First-principles data

BeH2Br2 in C2/c by HSE06 -> calculated electronic band gap 5.5 eV
tetragonal Ca2MgP3Pt7 in I-4m2, tetragonal by r2SCAN (remark: metallic, and in good metals electrons carry most of the heat) -> ratio of bulk to shear moduli (K/G) 2.80, compressional wave velocity 4.47 km/s, shear wave velocity 2.20 km/s, Debye-averaged speed of sound 2.47 km/s, Θ_D 287 K, lower limit of lattice thermal conductivity 0.75 W/m·K
tetragonal Be2STe in I-42d, tetragonal by r2SCAN -> elastic constant C11 128 GPa, elastic constant C12 47.8 GPa, elastic constant C13 49.5 GPa, elastic constant C33 128 GPa, elastic constant C44 68.0 GPa, elastic constant C66 66.4 GPa
cubic Al3As4In in P-43m, cubic, As-on-Al antisite defect by r2SCAN with HSE06 band edges -> number of unpaired spins in charge state +2 0.00, number of unpaired spins in charge state +1 1, number of unpaired spins in charge state 0 0.00, number of unpaired spins in charge state -1 1, number of unpaired spins in charge state -2 0.00
tetragonal Cr5Sn2V in P-4m2, tetragonal by MACE-MPA-0 (machine-learned potential) -> volume per atom 14 Å³/atom
triclinic C14H9Cu2N5S2 in P-1, triclinic by r2SCAN+rVV10 -> elastic constant C45 0.8 GPa, elastic constant C46 -1.8 GPa, elastic constant C56 -5.3 GPa
monoclinic Au6In5 in C2/m, monoclinic, -3% [100] uniaxial strain by r2SCAN -> volume per atom 21 Å³/atom
Ta2NiSi2 in C2/m by r2SCAN -> calculated electronic band gap 0.0 eV
NbRhIrCu in F-43m by r2SCAN -> reflection dip wavelength λ_dip 700 nm, dip reflectance 52 %
theta-Al2Cu, vanadium on the Cu site, 6.25% V-doped by r2SCAN -> electronic density of states near the Fermi level (within about 0.4 eV) 0.362 states/eV per atom
cubic Ba2CeFeO6 in Fm-3m, cubic by r2SCAN+U -> volume per atom 15 Å³/atom
MgIr4Ga3 in R-3m by r2SCAN -> real permittivity ε′ at 633 nm 2.6, imaginary permittivity ε″ at 633 nm 16
In0.631Al0.369P in F-43m, cubic, random substitutional alloy by HSE06 -> calculated band-gap energy (incl. SOC) 2.27 eV, calculated band gap bowing parameter 0.69 eV
trigonal LaMgNi2P2 in P-3m1, trigonal, -0.5% (11-20) biaxial strain by MS0 -> volume per atom 16 Å³/atom
orthorhombic Co4Ir5 in Immm, orthorhombic by r2SCAN -> G 137 GPa, Young modulus 354 GPa
C3H9In in P42/n, at 4.5 GPa by r2SCAN+D3(BJ) -> softest optical mode frequency at q = 0 (negative if unstable) -145.1 1/cm
rhombohedral As2NpO8Rb in R-3, rhombohedral by r2SCAN -> heat of formation -2.0 eV/atom
monoclinic CaO5Te2 in P2_1/c, monoclinic by r2SCAN -> u_rms(O) along a at 298 K 0.128 Å, root-mean-square displacement of oxygen atoms along b at 298 K 0.126 Å, square root of the c-axis mean-square displacement (MSD) of O at 298 K 0.116 Å
Ga2GeO5 in Pnma by r2SCAN -> theoretical density 5.10 g/cm^3, energy relative to competing phases 33 meV/atom, crystal binding energy relative to isolated atoms 4.92 eV/atom; vs experimental value: Ga2GeO5 (Pnnm): density 4.98 g/cm³
trigonal Mg3Nb6O11 in P-3m1, trigonal, holes in the valence band by r2SCAN + spin-orbit coupling (remark: The undoped crystal's own electrons and holes change the coefficient by 10 μV/K or more up to 10¹⁹ per cm³ at 600 K and up to 10²⁰ at 900 K, and the second set's often at heavier doping and lower temperature too. Those values, of which some even have their sign reversed, hang on the gap, and on giving electrons and holes the same relaxation time. r2SCAN usually makes a gap too narrow. HSE06 gives these bands a gap of 1.20 eV) -> maximum PF/τ at 300 K 10 ×10¹⁰ W/(m K² s), maximum PF/τ at 600 K 27 ×10¹⁰ W/(m K² s), maximum PF/τ at 900 K 38 ×10¹⁰ W/(m K² s)
orthoferrite YbFeO3 in Pnma by BLYP -> volume per atom 12 Å³/atom; vs experimental value: volume 11.01 Å³/atom (diffraction)
MgTa2Co3Sb3 in Cc by r2SCAN shifted to the HSE06 gap -> 589 nm refractive index for polarization 16° off the c-axis 5.39, n (E ∥ b, λ = 589 nm) 5.45, RI at 589 nm (vibration direction 36° from a) 5.53
GaAl3O6 in P-1, interstitial Ga by r2SCAN, against HSE06's band edges -> donor level below the CBM 1.17 eV, defect acceptor level above the valence band edge 5.24 eV, deepest defect level measured from the nearest band edge 2.26 eV
Mg2Pd in P6222 by r2SCAN -> heat of formation -0.5 eV/atom